Calculated properties

Crystal	Symmetry	System	Functional	Remark	Result	lab value
CaAg2Ge2	I4/mmm	-	DFT (r2SCAN)	-	free-carrier plasma energy without interband screening 5.40 eV; lowest unscreened intraband plasma energy over electric-field directions 4.93 eV; solar-weighted absorptance of an optically thick sample 46 %; T_vis of a 10 nm film 40 %; average interband dielectric loss factor ε″ over the 800–2500 nm band 17	-
ordered In0.25Al0.25Ga0.5P	Pmm2, #25	-	r2SCAN+D4	-	highest phonon frequency at q = 0 for the cell used in the calculation 453.1 cm⁻¹	-
LaOsO3 (lanthanum osmium oxide)	Pnma, #62	(201)-oriented surface	DFT (r2SCAN)	-	specific surface energy 1.15 J/m²	-
TlAg2GaSe4	I-4	-	r2SCAN + SOC	-	valence-band spin splitting Δv 0.00 meV; valence-band linear Rashba/Dresselhaus spin-splitting coefficient 0.26 eV Å; energy separation of the spin-split conduction bands 0.00 meV; k-linear conduction-band spin-splitting coefficient 0.36 eV Å	-
antimony trisulfide (Sb2S3)	C2/m, #12	sulfur-site fluorine, 4i site, fractional coordinates 0.43, 0, 0.66, growth regime where this defect forms most readily	r2SCAN+rVV10 with HSE06 band edges	-	defect formation energy at the valence band maximum (q = +1) -0.39 eV; defect formation energy at the valence band maximum (q = -1) 2.41 eV	-
Zn3Al intermetallic	I4/mmm, #139	-	TM	-	density of states within about 0.2 eV of the Fermi energy 0.304 states/eV per atom; mean carrier speed at the Fermi energy 13.69 10⁵ m/s	-
NiCu2Zn intermetallic	P4/mmm, #123	-	DFT (r2SCAN)	-	interband contribution to ε2 at 3 eV 9.1; interband contribution to ε2 at 5 eV 7.0	-
Ge–As–Te–Se glass (24 at.% Ge, 10 at.% As, 58 at.% Te and 8 at.% Se)	-	-	r2SCAN+rVV10	a learned potential made the glass; this method failed its lab check; its conductivities tend to be low	Allen–Feldman thermal conductivity κAF at T = 600 K 0.125 W m⁻¹ K⁻¹	-
crystalline Mo on amorphous ZrO2 with 2 O/nm² between them	-	-	r2SCAN with HSE06 band edges	a learned potential made the glass; doubtful	p-type Schottky barrier height 3.767 eV	-
β-HfB2O5	-	-	HSEsol	-	a-axis lattice constant 4.355 Å; b-axis lattice constant 6.855 Å; lattice parameter c 8.909 Å; lattice angle β 90.70 degrees	a = 4.384, b = 6.905, c = 8.973 Å (X-ray diffraction, on the paper's own axes)
Ta3SiBi2	P-1, #2	without spin polarization	r2SCAN+rVV10	-	volume 22.3 Å^3/atom	-
C7H13BF3N	P2_1/m, #11	-	r2SCAN+rVV10 shifted to the HSE06 gap	-	n∞ 1.55; ion-clamped dielectric constant 2.42; optical constant n at 589 nm 1.56; long-wavelength Δn 0.008; Δn(589 nm) 0.008; Abbe value 85	-